{"compound": "Na2HgS2", "space_group": "P21/c", "method": "HSE06", "calculated minimum direct energy gap [eV]": 2.96, "calculated energy gap including spin-orbit interaction [eV]": 2.84}
{"compound": "Sr3Sc2O5Se", "space_group": "P4/mmm", "method": "HSE06", "calculated minimum direct energy gap [eV]": 4.27, "calculated energy gap including spin-orbit interaction [eV]": 4.13}
{"compound": "AgCdBr4", "space_group": "P2/m", "method": "r²SCAN+rVV10", "calculated minimum direct energy gap [eV]": 0.40}
{"compound": "Tl4PbTe3", "space_group": "I4/mcm", "system": "using the r2SCAN-rVV10 relaxed structure", "method": "evGW0", "calculated minimum direct energy gap [eV]": 0.59, "measured": "band gap 0.19 eV (tetragonal, single crystal, ellipsometry / UV-vis diffuse reflectance)"}
{"compound": "Li3N", "space_group": "P6/mmm", "method": "HSE06", "calculated minimum direct energy gap [eV]": 2.22, "calculated energy gap including spin-orbit interaction [eV]": 2.00, "measured": "band gap 2.18 eV (hexagonal alpha-Li3N, single crystal, optical measurement)"}
{"compound": "ordered Sn0.25Ge0.75Se", "space_group": "Pm", "method": "HSE06", "calculated minimum direct energy gap [eV]": 1.41, "calculated energy gap including spin-orbit interaction [eV]": 1.14, "calculated smallest direct gap including spin–orbit coupling (SOC) [eV]": 1.37}
{"compound": "La6CrSn2S14", "space_group": "P1", "method": "HSE06", "calculated minimum direct energy gap [eV]": 2.12, "calculated energy gap including spin-orbit interaction [eV]": 2.09}
{"compound": "Tl2LaPuSe4", "space_group": "P2/m", "method": "r²SCAN+rVV10", "calculated minimum direct energy gap [eV]": 0.91, "calculated energy gap including spin-orbit interaction [eV]": 0.79}